Measured properties

Task: give the experimental result for Li2SnAu (F-43m, 16 atoms per cell, diffraction).
Answer: volume of the unit cell 266.8 Å³, or 16.68 Å³ per atom

Q: What volume of the unit cell has been measured for Cs7O (P-6m2, 24 atoms per cell, single crystal, 223 K, X-ray diffraction)?
A: 2109 Å³, or 87.86 Å³ per atom.

Q: What volume of the unit cell has been measured for HoNi4Au (MgSnCu4 type, F-43m, 24 atoms per cell, X-ray powder diffraction)?
A: 342.9 Å³, or 14.29 Å³ per atom.

Q: What volume of the unit cell has been measured for Ca10Ge3Pt7 (P63/mcm, 40 atoms per cell, 293 K, diffraction)?
A: 932.8 Å³, or 23.32 Å³ per atom.

Q: What volume of the unit cell has been measured for ZnH4C4S4N6 (P212121, 76 atoms per cell, 293 K, diffraction)?
A: 1035 Å³, or 13.62 Å³ per atom.

Task: give the experimental result for C10H9Cl2CuN3 (C2, Z = 2, 293 K, diffraction).
Answer: volume of the unit cell 569.4 Å³, or 11.39 Å³ per atom

Task: give the experimental result for CaAu2F12 (P-4m2, 15 atoms per cell, diffraction).
Answer: volume of the unit cell 212.3 Å³, or 14.15 Å³ per atom

Task: give the experimental result for SiO2 (P42/mnm, Z = 2, diffraction).
Answer: volume of the unit cell 46.51 Å³, or 7.75 Å³ per atom